| Formula | Symmetry | System | Method | Remark | Highest Γ-point phonon frequency [cm-1] | experiment |
|---|---|---|---|---|---|---|
| half-Heusler TiNiSb | - | - | DFT-PBEsol | without LO-TO splitting | 227 | - |
| CaAl2Se4 | I-4 | - | PET-OMAD-S (machine-learned potential) | without LO-TO splitting | 382 | - |
| NaCaBO3 | P2_13 | - | DFT-r2SCAN | without LO-TO splitting | 1262 | - |
| TaRu3 | Pm-3m | - | PET-OMAD-S (machine-learned potential) | without LO-TO splitting | 215 | - |
| WMoBSi | P3m1 | - | DFT-r2SCAN | without LO-TO splitting | 673 | - |
| PdSb2 | Pa-3 | - | PET-OMAD-S (machine-learned potential) | without LO-TO splitting | 193 | - |
| NaCl-type SrO | - | - | DFT-PBEsol | without LO-TO splitting | 205 | highest zone-centre phonon 224 cm⁻¹ |
| NiCu2Zn | P4/mmm | +3% uniaxial strain along [001], other dimensions held | DFT-PBE | without LO-TO splitting | 231 | - |
| Cs2Sb2Al2O7 | P-3m1 | - | DFT-PBEsol | without LO-TO splitting | 1002 | - |
| B2 RhAl | Pm-3m | - | DFT (LDA) | without LO-TO splitting | 294 | - |
| NaPa3O8 | Cmmm | - | r2SCAN+rVV10 | without LO-TO splitting | 674 | - |
| WN | P6_3mc | - | DFT-PBE | without LO-TO splitting | 712 | - |